Simulation summary

Cu2MgCr4S8 [R-3m], at 300 K by r²SCAN → κL along a in a single 100 nm grain 2.1 W m⁻¹ K⁻¹, grain-interior phonon thermal conductivity parallel to b at 100 nm grain size 2.1 W m⁻¹ K⁻¹, single-grain lattice thermal conductivity κl (c axis, 100 nm grain) 1.9 W m⁻¹ K⁻¹
Ga7PdY2 [P4mm] by r²SCAN → electric field gradient Vzz at Pd -2.59 ×10²¹ V/m², Pd-site field-gradient asymmetry parameter 0.00, abs(CQ) for Pd 41.3 MHz, highest NQR transition frequency for Pd 12.4 MHz
V2HfMoO8 [Cmm2], (010) surface, 10.0 Å film by PBEsol → surface energy γ 0.77 J/m^2
V2K4O5S2 [C2/m] by r²SCAN → energy separation between the two highest valence bands 0.26 eV
TaInMg2O6 [R3] by r2SCAN+rVV10 → formation energy -2.81 eV per atom
zinc blende ZnTe by BLYP → longitudinal sound speed cl 3.54 km/s, transverse sound velocity 2.03 km/s, θD 211 K; vs experiment: longitudinal speed of sound = 3.8 km/s (298 K), Debye temperature = 225 K (from low-temperature elastic constants, on a single crystal)
Bi10SrBa [C2/m], shear strain of +2.25% between the [010] and [100] directions by r²SCAN (remark: doubtful: it relaxed to a cell whose proportions differ from the given one's by over 8%) → theoretical band gap Eg 0.00 eV
fcc cobalt (100) on top of gallium arsenide (100) by r2SCAN+rVV10 → minimum interfacial distance 2.31 Å, interface dipole barrier -1.31 eV
Li4Hg4In3 [P2/m] by r²SCAN → average Li Bader charge 0.87 e, average Hg Bader charge -0.77 e, average In Bader charge -0.13 e
Cu3Se2O6F2 [C2/m] by r2SCAN+U+rVV10 → formation energy -1.05 eV per atom
Al2CuIr2VTi2 [P-4m2] by r²SCAN → Js 0.22 T, spin polarisation at the Fermi level 28 %
Sr2AcReO6 [P-1] by r²SCAN → energy above the ground-state hull 133 meV per atom, cohesive energy (E_coh) 5.91 eV per atom, density 7.32 g/cm3, formation energy with SOC -2.738 eV per atom
UCoI6 [P-1] by r2SCAN+U+rVV10 → formation energy -0.75 eV per atom
Ca2Au3ZnGa4 [P-4m2] by r²SCAN → B0 81 GPa
Sn2NiLa6 [Fm-3m] by r²SCAN → average volume per atom 31.1 Å³ per atom
LaAuSb [P63mc] by MACE-MPA-0 (machine-learned potential) (remark: without LO-TO splitting) → highest-frequency Γ mode without LO–TO splitting 141 cm-1
Zr4TeS3 [Pmm2] by MACE-MPA-0 (machine-learned potential) → average volume per atom 19.5 Å³ per atom
ZnSc3O [C2/m] by r²SCAN → shear modulus 52.4 GPa, modulus of elasticity in tension 130 GPa, negative ratio of transverse to axial strain 0.24, density 4.04 g/cm3, K 82.4 GPa, Ranganathan–Ostoja-Starzewski anisotropy index 0.52
CrRh3O6 [Pc] by r2SCAN+U → magnetic moment 0.00 μ_B/atom
WCrIn2O8 [Cmmm] by r2SCAN+U → average spin moment per Cr atom including induced moments 2 Bohr magnetons
RhNa2TeO6 [R3] by HSE06 → maximum absolute local magnetic moment on Rh (atomic-sphere integration) 0.55 Bohr magnetons, maximum absolute local magnetic moment on O (atomic-sphere integration) 0.13 Bohr magnetons
magnesium sulfide [R3m], temperature: 600 K by r²SCAN → frequency ω at which the normalized cumulative κL reaches 50% 92 cm-1, frequency ω at which the normalized cumulative κL reaches 90% 182 cm-1
iridium/beryllium telluride (001) Schottky contact by r²SCAN → specific interface energy γi 1.33 J/m^2
Ni3Ta2Ge [P6_3/mmc] by r²SCAN → shear modulus 120 GPa, modulus of elasticity in tension 306 GPa